Calculated properties

Within hybrid DFT (HSE06), a sheet of MnZnBr4 (P2/m) (2 layers) is found to have a magnetic moment of 0.8 Bohr magnetons per atom.

In the lab, KTaO3 (cubic perovskite, Pm-3m) at ambient pressure shows a highest zone-centre phonon of 838 cm⁻¹ (295 K, infrared reflectance). Within DFT (PBEsol), KTaO3 (Pm-3m) (at 2 GPa) (remark: without LO-TO splitting) is found to have a highest Γ-point phonon frequency of 546 cm^-1.

Within DFT (r2SCAN), HgNa2O2 (I4/mmm, No. 139) (-4.5% biaxial strain parallel to (001), zero out-of-plane strain) is found to have a calculated E_g of 1.8 eV.

W2CCl2 (P-3m1) was studied in r²SCAN+rVV10, where its formation energy per atom equals -0.3 eV/atom.

VSnNaO4 (Cmcm, No. 63) was studied in the Bethe-Salpeter equation (on r²SCAN's bands), where its Bethe-Salpeter binding energy E_b of the first singlet exciton equals 0.523 eV, its splitting between the lowest singlet and the lowest bright exciton equals 0.000 meV, its total oscillator strength per unit volume of the lowest-energy bright exciton equals 1.04 per nm³, its polarization-maximized oscillator strength of the lowest bright excitonic transition equals 3.1 per nm³ and its energy of the lowest singlet exciton relative to the lowest triplet equals 199.6 meV.

As measured, LiTaO3 (R3c) has a static permittivity of 43 (298 K). Within DFT (r2SCAN), ferroelectric lithium tantalate (R3c, No. 161) is found to have a static relative permittivity of 38.

As measured, CdSe (P63mc) has a hole mass of 0.6 m_e. wurtzite CdSe (P63mc) was studied in r²SCAN+rVV10, where its m_h* (harmonic average over directions) equals 0.262 mₑ.

In the lab, In0.5Ga0.5N (alloy, wurtzite, P63mc) shows a band gap of 1.75 eV (film, 295 K, optical absorption). Within HSE06@PBE, GaInN2 (P-4m2, No. 115) is found to have a calculated direct band gap of 1.335 eV.

Within G0W0 with the Wannier-Mott model (from r²SCAN), CuLiO2 (P2_1/c, No. 14) is found to have a lowest zero-momentum exciton energy E_X (G0W0/BSE) of 1.68 eV.

wurtzite boron phosphide was studied in DFT (PBEsol), where its ω_max(Γ) of the simulation cell equals 806.9 cm^-1.

AlGaCu2O4 (P-3m1, No. 164) was studied in DFT (PBEsol) (remark: doubtful), where its m_h* (harmonic average over directions) equals 4.002 mₑ.

Measurements on YSb (Fm-3m) find a volume of 29.28 Å³/atom (diffraction). rock-salt YSb (Fm-3m) was studied in DFT (r2SCAN), where its atomic volume equals 30 Å^3/atom.

A sheet of Sb2STe2 (R3m, No. 160) (1L nanosheet) was studied in PET-MAD-S 1.6+D3(BJ) (machine-learned potential), where its energy of cleavage equals 0.4 J m⁻².

Within DFT (r2SCAN), AlMgKF6 (Imma, No. 74) is found to have a volumetric mass density of 2.78 g/cc, an energy relative to competing phases of 10 meV/atom and a cohesive energy of the solid of 4.98 eV/atom.

BaAgAs (P63/mmc) was studied in DFT (r2SCAN), where its incompressibility equals 50 GPa.

Within RPBE, a (010) slab of GaIn3Ir4B2 (C2, No. 5) is found to have a dissociative adsorption barrier of gas-phase H2 (RPBE) of 0.50 eV, a H2 dissociation TS energy (RPBE) of 0.50 eV and a RPBE dissociative adsorption energy of H2 (adjacent fragments) of -0.25 eV.

Within hybrid DFT (HSE06), HfBaSe3 (Pnma, No. 62) is found to have a calculated E_g of 1.1 eV.

Within PBEsol with the coupling to phonons, Rh6CaSi4 (P-6m2, No. 187) is found to have an electronic heat capacity coefficient γ_el of 10.19 mJ/(mol K²).

delafossite AlAuO2 (R-3m, No. 166) was studied in r²SCAN+rVV10, where its volumetric mass density equals 9.64 g/cc, its energy relative to competing phases equals 19 meV/atom and its cohesive energy of the solid equals 5.44 eV/atom.

BaCaP6 (Cm) was studied in hybrid DFT (HSE06), where its calculated min. direct gap equals 0.32 eV.

Measurements on unstrained Au (fcc, Fm-3m) find a resistivity of 2.3 μΩ cm (293 K). Within DFT (PBEsol), fcc gold (biaxially strained by +1.5% in the (110) plane) is found to have an electron-phonon resistivity at 300 K of 3 uOhm cm.

boron nitride (BN) (P-6m2, No. 187) was studied in DFT (r2SCAN) (remark: doubtful), where its m_h* (harmonic average over directions) equals 0.952 mₑ.

Within DFT (r2SCAN), AgSrLi7 (P4/mmm, No. 123) is found to have a magnetic moment of 0.0 Bohr magnetons per atom.

Within DFT (PBEsol), Mo2SrBaO6 (P4/mmm, No. 123) is found to have a volumetric mass density of 6.76 g/cc and a D(E_F) of 0.36 per eV per atom.

Within DFT (r2SCAN), KAsS2 (Cc, No. 9) is found to have a calculated E_g of 2.4 eV.

Experimentally, URhGe (Pnma) has a saturation moment per atom of 0.13 μB (ordered moment, per U). Within DFT (r2SCAN), uranium rhodium germanium (URhGe) (Pnma, No. 62) is found to have a magnetic moment of 0.0 Bohr magnetons per atom.

When PtSb (P63/mmc) is measured, the volume is 20.20 Å³/atom (diffraction). Within optB88-vdW, stumpflite (PtSb) is found to have an atomic volume of 22 Å^3/atom.

Within optB86b-vdW, a sheet of SnTiSSe3 (Cm, No. 8) (2 monolayers) is found to have an energy of cleavage of 0.3 J m⁻².

In the lab, BeB2 (phase not stated) shows a density of 2.42 g/cm³ (pycnometry). beryllium diboride (BeB2) (Cmcm, No. 63) was studied in DFT (r2SCAN), where its volumetric mass density equals 2.21 g/cc, its cohesive energy of the solid equals 5.50 eV/atom and its D(E_F) equals 0.077 per eV per atom.

Within DD-r²SCANH, ScKO2 (R-3m, No. 166) is found to have a minimum direct energy gap less the fundamental gap with the dielectric-dependent hybrid DD-r²SCANH of 0.55 eV.

BiNi2Y2Sb (Cm, No. 8) was studied in DFT (r2SCAN), where its volumetric mass density equals 7.97 g/cc, its energy relative to competing phases equals 1 meV/atom and its cohesive energy of the solid equals 4.60 eV/atom.

C15 Ir2Gd was studied in DFT (PBE), where its volumetric mass density equals 16.34 g/cc, its energy relative to competing phases equals -164 meV/atom, its cohesive energy of the solid equals 6.90 eV/atom and its D(E_F) equals 0.50 per eV per atom.